First-principles data

PBEsol, harmonic run on Ti5CN4 [#166] finished: ratio of the lowest phonon gap's upper edge to its lower (1 if there is no gap) by PBEsol = 1.31, zero-point energy by PBEsol = 76.5 meV per atom, vibrational entropy at 298 K by PBEsol = 142 J/(mol K), harmonic heat capacity per volume at 298 K by PBEsol = 3.16 MJ/(m³·K)
PBEsol, harmonic run on O3-CoLiO2 finished: ratio of the lowest phonon gap's upper edge to its lower (1 if there is no gap) by PBEsol = 1, zero-point energy by PBEsol = 76.3 meV per atom, vibrational entropy at 298 K by PBEsol = 54.0 J/(mol K); vs observed: standard entropy = 52.44 J/(mol K) (298.15 K, adiabatic calorimetry)